Computed values

skippenite (Bi2Se2Te) / DFT-LDA / calculated smallest direct gap: 0.404 eV; vs observed: Bi2Se2Te (alloy, R-3m): band gap = 0.25 eV (ARPES at 10-80 K)
CGeSi4 (space group Cm) / DFT (PBEsol) / compression modulus: 111 GPa
In2O(AsO4) (space group P-1, No. 2), n-type carriers / HSE06 + SOC / thermopower S with 1e+18 carriers/cm³ at room temperature: -487 uV/K / thermopower S with 1e+19 carriers/cm³ at room temperature: -292 uV/K / thermopower S with 1e+20 carriers/cm³ at room temperature: -116 uV/K / thermopower S with 1e+21 carriers/cm³ at room temperature: -26 uV/K
IrS2 (space group Pnma, No. 62), geometry: r2SCAN / PBE0 / calculated direct band gap: 1.87 eV; vs observed: optical gap = 0.9 eV (298 K)
C24H12I4N2 (space group P-1, No. 2) / r²SCAN+rVV10 / heat of formation: 0.21 eV per atom
ScMgZn3 (space group Cmcm, No. 63) / r2SCAN meta-GGA / shortest Zn–Zn bond length: 2.47 Å / distance between the nearest magnesium and zinc atoms: 2.83 Å / distance between the nearest scandium and zinc atoms: 2.94 Å
K2BaMnV2O8 (space group P-3m1), Ba 3d5/2 core level / r²SCAN+U / core-level binding energy referenced to the VBM: 778.09 eV
MgAlON (space group Pca21, No. 29), calculated at 300 K / r2SCAN meta-GGA / cubic anharmonicity of the forces at classical thermal amplitudes as a percentage of the harmonic term: 14 / percent of heat-carrying phonon scattering due to four-phonon processes: 3 / coherences' conductivity κC as a percentage of total lattice thermal conductivity: 1